DFT results

When molybdenum oxytrifluoride (Cm, no. 8) is calculated with r2SCAN+U+rVV10, the maximum spin moment within an atomic sphere is 0.95 Bohr magnetons.

When NaBaB9O15 (R3c, no. 161) is calculated with DFT-r2SCAN, the Vzz at the Na nucleus is 0.66 ×10²¹ V/m², the (Vxx − Vyy)/Vzz at the Na site is 0.00, the unsigned quadrupole coupling constant (QCC) of Na is 1.66 MHz, the frequency of the uppermost Na NQR line is 0.829 MHz, the Vzz at the Ba nucleus is 14.5 ×10²¹ V/m² and the (Vxx − Vyy)/Vzz at the Ba site is 0.00.

When TcAs4 (P-1, no. 2) is calculated with DFT-HSE06, the cell volume per atom is 19 A^3/atom.

When Cr3Si-type V3Pt (+2.4% biaxial strain in the (001) plane, other dimensions held) is calculated with DFT-HSE06, the wavenumber of the lowest-lying optical phonon at the Brillouin zone centre (negative if imaginary) is 105.6 cm^-1.

When substitutional vanadium on the Ta site in Aurivillius-phase SBT (Cmc2_1, no. 36) is calculated with r2SCAN with HSE06 band edges (remark: further charges may be stable), the ZPL position for hole capture by a center of charge -1 is 2.39 eV, the E_rel (h⁺ capture at q = -1) is 0.87 eV, the average phonon energy ⟨ħω⟩ for hole trapping at a defect of charge -1 is 80 meV, the lower bound on the HR factor for hole capture at charge -1 is 10.9, the classical activation barrier to radiationless hole capture at a centre of charge -1 is 0.66 eV and the luminescence peak if a centre of charge -1 captures a hole radiatively is 1.52 eV.

When Zn2InTaN4 (Pmn2_1, no. 31) (at 300 K) is calculated with DFT-r2SCAN, the intragranular κ_lat along the a axis (grain size 100 nm) is 14 W m⁻¹ K⁻¹, the lattice thermal conductivity along the b axis within a single 100 nm grain is 11 W m⁻¹ K⁻¹ and the c-axis κph within one 100 nm crystallite is 14 W m⁻¹ K⁻¹.

We ran DFT-r2SCAN on Sc5Bi3 (P63/mcm) and found that its net spin moment μS from a spin-orbit calculation is 1.73 μB per formula unit.

When amorphous Hf0.6La0.4O1.8 on Ge is calculated with dielectric-dependent PBE0 (remark: a learned potential made the glass; this method failed its lab check), the computed Eg of the dielectric is 5.835 eV.

We ran DFT-r2SCAN on V12Ga3Ge (Pmmm, no. 47) and found that its density of electronic states at εF is 1.08 per eV per atom.

Experimentally, La3NbO7 (Pnma) has a volume of 14.94 Å³/atom (diffraction). We ran DFT-HSE06 on weberite-type La3NbO7 (Pnma, no. 62) and found that its cell volume per atom is 15 A^3/atom.

When Pb2Hg3Se2Te3 (C2/m, no. 12) is calculated with PET-OMat-S (machine-learned potential) (remark: without LO-TO splitting), the top zone-centre optical mode is 136 cm^-1.

We ran HSE06 + SOC on negative charge carriers (e⁻) in Hg2(H4TeO6)(H6TeO6)·2H2O (P-1, no. 2) and found that its thermoelectric power (TEP) at 600 K with doping of 1e+18 per cubic centimetre is -662 μV/K, its thermoelectric power (TEP) at 600 K with doping of 1e+19 per cubic centimetre is -464 μV/K, its thermoelectric power (TEP) at 600 K with doping of 1e+20 per cubic centimetre is -268 μV/K and its thermoelectric power (TEP) at 600 K with doping of 1e+21 per cubic centimetre is -84 μV/K.

We ran r2SCAN+rVV10 on USb2 (P4/nmm) and found that its occupied Sb 5p band center relative to the Fermi level is -2.56 eV.

We ran DFT-r2SCAN on Sr5Zn3 (P4/mmm, no. 123) and found that its energy above the convex hull is 12 meV atom⁻¹, its energy of cohesion is 1.81 eV/atom and its D_calc is 3.72 g/cc.

When YScSi2O7 (C2, no. 5) is calculated with DFT-r2SCAN (remark: signs depend on the cell's orientation), the electronic EO coefficient r32^el is 0.19 pm/V, the electronic EO coefficient r41^el is -0.29 pm/V, the electronic EO coefficient r43^el is 0.17 pm/V, the electronic EO coefficient r52^el is -0.28 pm/V, the electronic EO coefficient r63^el is -0.27 pm/V and the electronic EO coefficient r61^el is -0.09 pm/V.

When Ba5Tl2I2 (Cmce) is calculated with r2SCAN+rVV10, the bulk modulus is 20 GPa.

We ran DFT-r2SCAN on the 119Sn nuclear gamma resonance (NGR) spectrum of Na2Cr2SnS6 (C2/m, no. 12) and found that its chemical isomer shift of tin relative to SnO2 or CaSnO3 is 1.22 mm/s, its quadrupole splitting ΔEQ of Sn is 0.38 mm/s, its Vzz at the Sn nucleus is -4.51 ×10²¹ V/m² and its (Vxx − Vyy)/Vzz at the Sn site is 0.36.

We ran DFT-HSE06 on ZrSe2S (P21/m) and found that its computed smallest valence-to-conduction band separation at the same k-point is 1.38 eV and its computed band gap including spin-orbit coupling is 1.22 eV.

We ran DFT-r2SCAN on HoReB4 (Pbam, no. 55) and found that its absorptive part of the interband relative permittivity at 0.5 eV is 55, its absorptive part of the interband relative permittivity at 0.75 eV is 20, its absorptive part of the interband relative permittivity at 1 eV is 11, its absorptive part of the interband relative permittivity at 1.25 eV is 16, its absorptive part of the interband relative permittivity at 1.5 eV is 17 and its absorptive part of the interband relative permittivity at 2 eV is 15.

When SrAgCrF6 (P21/c) is calculated with r2SCAN+U shifted to the HSE06 gap, the long-wavelength refractive index is 1.56, the high-frequency dielectric constant ε∞ is 2.44, the refractive index at 589 nm is 1.58, the static electronic birefringence is 0.011, the Δn at 589 nm is 0.011 and the Abbe number is 64.

We ran DFT-r2SCAN on MgZnGeO4 (P4122) and found that its unsigned quadrupole coupling constant (QCC) of Zn is 9.13 MHz, its frequency of the uppermost Zn NQR line is 2.74 MHz, its Vzz at the Ge nucleus is 0.26 ×10²¹ V/m², its (Vxx − Vyy)/Vzz at the Ge site is 0.98, its unsigned quadrupole coupling constant (QCC) of Ge is 1.22 MHz and its frequency of the uppermost Ge NQR line is 0.187 MHz.

When YbPt (Pnma, no. 62) is calculated with DFT-r2SCAN, the lightness (L*) is 77, the a* value is 0.00, the CIELAB b* (+ yellow, − blue) is 3 and the chroma C* is 3.

When Sc2Rh4ZnIn (P4/mmm, no. 123) is calculated with DFT-r2SCAN, the Sc 3d orbital occupancy per atom is 1.8, the occupied Sc 3d band center relative to the Fermi level is -2.42 eV, the Rh 4d orbital occupancy per atom is 8.5, the occupied Rh 4d band center relative to the Fermi level is -2.22 eV, the Zn 3d orbital occupancy per atom is 10 and the occupied Zn 3d band center relative to the Fermi level is -6.66 eV.

When Mg2PaN3 (Immm, no. 71) is calculated with DFT-r2SCAN, the ⟨q_Bader⟩(Mg) is 1.71 e, the ⟨q_Bader⟩(Pa) is 2.50 e and the ⟨q_Bader⟩(N) is -1.97 e.